When CaP₂Br₂ (space group P2₁, #4) is calculated with r2SCAN+rVV10 (remark: or more), the largest principal effective mass of holes is 50 m₀.

We ran r2SCAN on RbO₃Br (space group R3m, #160) and found that its mean atomic volume is 17.9 Å3/atom.

When TiAl2Si (space group I-4m2) is calculated with r2SCAN, the net magnetic moment μ is 0.00 Bohr magnetons per atom.

When LuAuSn (space group F-43m) is calculated with r2SCAN, the formation energy is -0.88 eV per atom.

We ran PBEsol+D3(BJ) on BeLiSb (space group P4/nmm, #129) and found that its computed band gap is 0.69 eV.

When PoTe₂ (space group P-3m1, #164) is calculated with vdW-DF-cx, the formation energy is -0.01 eV per atom.

When antifluorite rubidium selenide (space group Fm-3m, #225) ((001) plane strained biaxially by +2.4%) is calculated with PBEsol, the bulk modulus B0 is 13 GPa.

We ran GW (G₀W₀@PBE) on antifluorite sodium telluride (uniaxially strained by -3% along [001]) and found that its computed band gap is 3.47 eV.

We ran r2SCAN+rVV10 on cobalt(II) iodide (space group P-4m2, #115) and found that its computed minimum direct band gap is 1.25 eV.

We ran PET-OMat-S (machine-learned potential) on CuPd₂Sb (space group P3m1, #156) and found that its lowest optical phonon frequency at Γ (imaginary shown as negative) is 65.81 cm-1.

When potassium hexachloroniobate(V) (space group P312, #149) is calculated with r2SCAN+rVV10, the crystallographic density Dx is 2.38 g/cc and the cohesive energy is 3.70 eV per atom.

In experiments on Nb3Sn (Pm-3n), the volume is 18.42 Å³/atom (diffraction). We ran PBEsol on A15 niobium-tin (space group Pm-3n, #223) and found that its mean atomic volume is 18.2 Å3/atom.

Experimentally, unstrained AlP (F-43m) has a band gap of 2.5 eV. We ran GW (G₀W₀@PBE) on zinc-blende AlP (space group F-43m) (+0.8% uniaxial strain along [001]) and found that its computed band gap is 2.33 eV.

We ran HSE06 on CaGa2Cl6 (space group R-3) and found that its computed band gap is 5.03 eV.

Experimentally, CsClO3 (R3m) has a volume of 19.67 Å³/atom (298 K, diffraction). When cesium chlorate (space group R3m, #160) is calculated with r2SCAN0, the mean atomic volume is 19.4 Å3/atom.

When GaVMoF6 (space group R3m) is calculated with r2SCAN+U, the largest atomic magnetic moment is 2.25 μ_B, the Js is 0.00 T and the energy gain of the FM state over the most stable alternative spin configuration is -50.2 meV per magnetic atom.

We ran PET-OMat-S (machine-learned potential) on GaInN₂ (space group R3m, #160) and found that its mean atomic volume is 13.9 Å3/atom.

When GaTaN₂ (space group P3m1, #156) (lattice fixed to that of TaAlN₂) is calculated with PBEsol, the D(E) averaged from about 0.2 eV below to about 0.2 eV above EF is 0.419 states/eV per atom, the average vF is 3.937 10⁵ m/s, the orientationally averaged unscreened plasma frequency is 4.053 eV, the ωp (basal plane) is 3.760 eV, the unscreened plasma frequency along c is 4.582 eV and the direction-averaged ρλ is 12.88 10⁻¹⁶ Ω m².

We ran r2SCAN on SnBa (space group Cmcm, #63) and found that its crystallographic density Dx is 5.32 g/cc, its energy above the lowest-energy combination of other phases is -60 meV/atom, its cohesive energy is 3.50 eV per atom and its Fermi-level density of states is 0.25 per eV per atom.

Measurements on PbS (Fm-3m) at ambient pressure find a highest zone-centre phonon of 65.04 cm⁻¹ (300 K, zone-centre TO phonon). We ran PBEsol on galena (lead sulfide) (1.5 GPa) (remark: without LO-TO splitting) and found that its top zone-centre optical mode is 87 cm-1.

When V4C3H (space group R-3m) is calculated with r2SCAN, the net magnetic moment μ is 0.00 Bohr magnetons per atom.

We ran PET-OMat-S (machine-learned potential) on MoTiN₂ (space group P-6m2, #187) and found that its lowest optical phonon frequency at Γ (imaginary shown as negative) is 238.2 cm-1.

When TaRhCo2 (space group P4/mmm) is calculated with LDA, the D(E) averaged from about 0.2 eV below to about 0.2 eV above EF is 0.868 states/eV per atom and the average vF is 3.056 10⁵ m/s.

We ran r2SCAN+rVV10 on LuIrH (space group P4/mmm) and found that its net magnetic moment μ is 0.00 Bohr magnetons per atom.